Within DFT (LDA), a sheet of Hg2GeO4 (space group Fddd) (1 layer) (remark: doubtful: it relaxed to a cell whose proportions differ from the given one's by over 8%) is found to have a cleavage energy of 1.08 J m⁻².
Al (space group Fm-3m) (at 5 GPa) was studied in DFT (PBEsol), where its DOS near EF (about ±0.2 eV) equals 0.367 states/eV per atom, its average Fermi velocity equals 14.80 10⁵ m/s, its Hill-averaged shear modulus GH equals 44.90 GPa, its modulus of elasticity (Hill average) equals 117.8 GPa, its elastic stiffness coefficient c11 equals 154.1 GPa and its elastic stiffness coefficient c12 equals 79.54 GPa. Experiment gives Al (Fm-3m) at ambient pressure a shear modulus of 26 GPa (typical value) and a Young's modulus of 68 GPa (wrought/cast). Experiment gives Al (fcc, Fm-3m) at ambient pressure a C11 of 106.8 GPa (single crystal) and a C12 of 61 GPa (single crystal).
Be2MoI2Cl5 (space group Pc) was studied in r2SCAN+U, where its mass density equals 3.00 g/cc and its energy above the convex hull of competing phases equals 36 meV atom⁻¹.
Within PET-OMAD-S (machine-learned potential), akimotoite (MgSiO3) (space group R-3) (at 12 GPa) is found to have a cell volume per atom of 8.4 Å^3/atom. Experimentally, MgSiO3 (R-3) at ambient pressure has a volume of 8.75 Å³/atom (diffraction).
Sc2Cl3 (space group P6322) was studied in DFT (r2SCAN), where its cell volume per atom equals 20.2 Å^3/atom.
ZrVF6 (space group P-31m) was studied in r2SCAN+U, where its magnetic moment per atom equals 0.00 μB/atom.
Within DFT (PBE), KVTe2 (space group P-3m1) is found to have a mass density of 4.77 g/cc, an energy above the convex hull of competing phases of 21 meV atom⁻¹, a cohesive energy Ec of 3.35 eV/atom and a D(EF) of 1.20 per eV per atom.
Na2MgGeO4 (space group Pc) was studied in DFT (r2SCAN) (remark: without LO-TO splitting), where its ω_max(Γ) equals 788 cm^-1.
Sr3Fe4O7 (space group Cmmm) (double counting: following, kelvin: 600) was studied in PBEsol+DMFT at 600 K, where its share of the density of states projected onto magnetic ions at the poorer edge of that gap equals 69 %.
B20 CoSi (space group P213) was studied in r2SCAN+rVV10, where its E_f equals -0.50 eV/atom. In experiments on it, the formation enthalpy is -100 kJ/mol (298 K).
Within DFT (r2SCAN), La4Cu3RuO12 (space group P-1) is found to have a cell volume per atom of 12.1 Å^3/atom.
Within r2SCAN, of the electrons alone, at long wavelengths, KAuS2 (space group P4/mbm) is found to have an optical anisotropy Δn of 1.056.
SbSeI (space group C2/m) was studied in r2SCAN+rVV10, where its E_exf equals 14.5 meV/Å^2.
CsNaPt (space group Pnma) was studied in DFT (PBE), where its mass density equals 6.09 g/cc, its energy above the convex hull of competing phases equals 160 meV atom⁻¹ and its cohesive energy Ec equals 2.47 eV/atom.
Mn2Se3 (space group P63/mmc) was studied in DFT (r2SCAN), where its E_f equals -0.72 eV/atom.
SrSiHF7 (space group P1) was studied in hybrid DFT (HSE06), where its calculated E_gap equals 9.38 eV.
SrGdCoO4 (space group I4mm) was studied in r2SCAN+U, where its magnetic moment per atom equals 0.00 μB/atom.
Within DFT (PBEsol), Nb (space group Im-3m) (at 6 GPa) is found to have a cell volume per atom of 17.0 Å^3/atom. When Nb (Im-3m) at ambient pressure is measured, the volume is 18.56 Å³/atom (diffraction).
Li2PdO2 (space group Immm) (-2.25% uniaxial strain along [010], other dimensions held) was studied in LAK (remark: doubtful), where its hole effective mass mh* harmonically averaged over directions equals 1.542 m₀.
Ca2La2Sb3 (space group I213) was studied in a learned potential, quasi-harmonic to first order, on a structure that the potential relaxed and DFT didn't, where its mean linear thermal expansivity at 300 K calculated with a machine-learned force field (MLFF) equals 12.7 ppm/K, its MLIP-predicted mean CLTE, 300 K to 1000 K equals 12.9 ppm/K, its Grüneisen γ (300 K, ML potential) equals 1.51, its (∂P/∂T)_V at 300 K from a machine-learned interatomic potential equals 1.94 MPa/K, its lattice thermal expansion coefficient (1/a)(da/dT) at 300 K with an ML potential equals 12.7 ppm/K and its linear thermal expansion coefficient along the b axis at 300 K from a machine-learned potential equals 12.7 ppm/K.
KCuTe (space group Cmcm) was studied in DFT (PBE), where its mass density equals 3.67 g/cc and its cohesive energy Ec equals 2.77 eV/atom.
Within DFT (PBE), LiLa2IrO6 (space group P21/c) is found to have a largest site-resolved magnetic moment of 0.79 μB, a magnetization of 0.18 T, an unsigned degree of spin polarisation at EF of 99 % and a lowest energy among non-FM spin configurations, referenced to FM of 8 meV per magnetic atom.
KI (space group P63/mmc) (no spin) was studied in DFT (r2SCAN), where its mass density equals 3.08 g/cc and its cohesive energy Ec equals 2.74 eV/atom. As measured, KI (Fm-3m) has a cohesive energy of 2.7 eV per atom. As measured, KI (cubic, Fm-3m) has a density of 3.13 g/cm³ (specific gravity).
Within DFT (PBEsol), LiTlGe (space group P63mc) is found to have an a-axis lattice constant of 4.489 Å, a unit cell dimension c of 7.419 Å, a mass density of 7.285 g/cc and a ⟨dNN⟩ of 2.771 Å.
Within Boltzmann equation in r2SCAN, RbRh2TaO6 (space group R-3) (temperature: 300) is found to have a direction-averaged lattice contribution to the thermal conductivity at 300 K from Boltzmann transport theory at the r2SCAN level of 1.89 W/(m K).
Within DFT (PBE), hexagonal WC (space group P-6m2) (+1% biaxial strain in the (0001) plane) (remark: without LO-TO splitting) is found to have an ω_max(Γ) of 596 cm^-1.
Within r2SCAN+rVV10, KCaIBr2 (space group Cmcm) is found to have an electron effective mass m* of 0.85 m₀.
Within DFT (r2SCAN), TaI2ClF6 (space group C2/c) is found to have a magnetic moment per atom of 0.00 μB/atom.
Within DFT (r2SCAN), Gd2Cu2In (space group P4/mbm) is found to have a magnetic moment per atom of 3.05 μB/atom.
fluorite-type PtGa2 (-1% biaxial strain in the (110) plane) was studied in DFT (PBEsol), where its λ equals 0.665 and its 300 K electron mean free path equals 7.742 nm.
NaCoN (space group P4/nmm) was studied in DFT (r2SCAN), where its mass density equals 3.51 g/cc, its cohesive energy Ec equals 3.47 eV/atom and its D(EF) equals 0.52 per eV per atom.
Within hybrid DFT (HSE06), TlLaSe2 (space group R-3m) is found to have a cell volume per atom of 32.8 Å^3/atom.